According to r²SCAN+rVV10, the (101) facet of K2MnCl4Br2 in I4/mmm (d_slab = 5.7 Å) has a maximum site-projected spin moment of 3.072 μ_B.

According to vdW-DF-cx, the (11-20) facet of LaMnSbO6 in P312 (d_slab = 5.1 Å) has a maximum site-projected spin moment of 2.497 μ_B.

According to revTPSS, MnSe (manganese(II) selenide) in P63/mmc has a maximum site-projected spin moment of 4.074 μ_B.

At the r²SCAN level, VGaF6 in R-3 shows a maximum site-projected spin moment of 1.655 μ_B.

At the optB86b-vdW level, IrWO4 in I41md (remark: doubtful: a missing or small moment may come from starting with too little spin, or none) shows a maximum site-projected spin moment of 0.000 μ_B.

At the N12 level, MgAg2MnO4 in P2/m (-0.75% biaxial strain in the (001) plane) shows a maximum site-projected spin moment of 2.646 μ_B, an elastic strain energy of 1.274 meV atom⁻¹ and an average in-plane stress (σ_xx + σ_yy)/2 (tensile > 0) of -2.011 GPa.

According to r²SCAN, Cr2Ga2SeS5 in Cm ((001)-layered antiferromagnetic order) has a maximum site-projected spin moment of 2.816 μ_B.

At the r²SCAN+SOC level, NiPSe3 in C2/m (remark: not the ground state) shows a maximum site-projected spin moment of 1.334 μ_B and a maximum magnitude of the site-projected orbital moment of 0.068 μ_B.

At the HSE level, V4SiSe8 in F-43m shows a maximum site-projected spin moment of 1.327 μ_B.

At the HSE level, CrAs2Se6 in R3 (under biaxial strain of +2.4% in the (0001) plane) shows a maximum site-projected spin moment of 3.009 μ_B.

According to r²SCAN, SrVF6 in R-3m ((0001)-layered antiferromagnetic order) has a maximum site-projected spin moment of 0.962 μ_B.

According to r²SCAN, rosiaite-type nickel(II) antimonate in P-31m (at 1.5 GPa) has a maximum site-projected spin moment of 1.715 μ_B. In experiments on NiSb2O6 (P42/mnm) at ambient pressure, the ordered moment is 1.6 μB (for Ni, 1.5 K, neutron powder diffraction).

At the r²SCAN level, KFeO6Cl in P312 (at 5 GPa) shows a maximum site-projected spin moment of 1.742 μ_B.

At the HSE level, CrCdAlF6 in P312 (constrained to the CrCdInF6 lattice) shows a maximum site-projected spin moment of 2.598 μ_B.

At the HSE12 level, the (110) facet of Cs2KCrBr6 in Fm-3m (d_slab = 15.7 Å) shows a maximum site-projected spin moment of 3.037 μ_B.

At the PBEsol+SOC level, Sr2HfNiO6 in P4/mmm (P4/mmm order with 33% unlike pairs) shows a maximum site-projected spin moment of 0.322 μ_B and a maximum magnitude of the site-projected orbital moment of 0.096 μ_B.

According to rev-vdW-DF2+SOC, Cu2CdSnO4 in C2 has a maximum site-projected spin moment of 0.418 μ_B and a maximum magnitude of the site-projected orbital moment of 0.078 μ_B.

According to HSE, BaCoO2 in P4/nmm (remark: not the ground state) has a maximum site-projected spin moment of 2.590 μ_B.

According to r²SCAN+rVV10, a 2D sheet of MoTlOI4 in C2 (1 ML) (remark: not the ground state) has a maximum site-projected spin moment of 0.479 μ_B.

According to WC, Mn2RuC6As6 in P-31m has a maximum site-projected spin moment of 4.074 μ_B.

At the PBEsol+SOC level, CeAu2Al in Fm-3m (constrained to the CeAu2In lattice) shows a maximum site-projected spin moment of 0.438 μ_B and a maximum magnitude of the site-projected orbital moment of 0.371 μ_B.

At the r²SCAN+rVV10 level, Fr2MnCdBrCl5 in Cm shows a maximum site-projected spin moment of 4.553 μ_B and an enthalpy of mixing ΔH_mix from the Amm2 end members Fr2Mn2BrCl5 and Fr2Cd2BrCl5 of 0.989 meV atom⁻¹.

According to HSE, the (010) facet of Mn2TiS4 in C2/m (d_slab = 6.6 Å) (remark: doubtful: the result may owe much to the strain of another method's geometry) has a maximum site-projected spin moment of 4.135 μ_B.

According to BEEF-vdW, CaCePd2As2 in Pmma has a maximum site-projected spin moment of 0.617 μ_B.